DFT results

r²SCAN+rVV10 predicts that a BaTe2(112)/KMgH3(110) junction has a work of interfacial separation of 0.74 J/m^2, a closest atomic contact across the interface of 2.19 Å and an interface dipole of 0.05 eV.

MACE-MPA-0 (machine-learned potential) gives Fe1 Ni4 Pt4 (I4/mmm) an E_form of -0.1 eV per atom.

r²SCAN+rVV10 gives Fe1 Nb1 Se3 (P-31c) a V/N of 20 A^3/atom.

r²SCAN predicts that Fe3GeSi2 (P6/mmm) has a magnetization M of 0.0 μB per atom.

r²SCAN gives LaCuS2 (P21/c) an effective LO phonon energy ħω_LO of 31 meV.

r²SCAN+rVV10 shifted to the HSE06 gap gives Cs2AuBr4 (P4/mmm) a n(E ⊥ c) at 589 nm of 1.58 and a n (E ∥ c, λ = 589 nm) of 1.67.

PBEsol predicts that Ca3Y (P4/nmm) has a DOS near EF (about ±0.2 eV) of 1.353 states/eV per atom.

HSE06+D3 gives Ga2Te5 (C2/m) a theoretical minimum vertical band gap of 1.358 eV. In the lab, Ga2Te5 (I4/m) shows a smallest direct gap of 1.36 eV (film, optical absorption corrected for scattering).

r²SCAN+rVV10 gives As3 Cs6 In1 (P2_1/m) a NN In–As separation of 2.59 Å, a NN Cs–As separation of 3.57 Å and a first-neighbor distance r(Cs–Cs) of 3.62 Å.

r²SCAN+rVV10 with HSE06 band edges predicts that H vacancy in C12H6Li2O4 (P21/c) (site 4e at 0.5 0.05 0.17) (remark: further charges may be stable) has a PL band width W(300 K) for electron capture by the +1 state of 0.43 eV.

r²SCAN gives Au1 Bi1 Pd4 (C2/m) an electric field gradient Vzz at Bi of 27.2 ×10²¹ V/m², an EFG asymmetry (Bi) of 0.18, a Bi quadrupolar coupling constant CQ (absolute value) of 277 MHz and a position of the highest-frequency peak in the bismuth NQR spectrum of 46.1 MHz.

r²SCAN predicts that Au2 Pd6 Ti1 (Fmmm) has a NN Pd–Au separation of 2.72 Å and a NN Ti–Pd separation of 2.72 Å.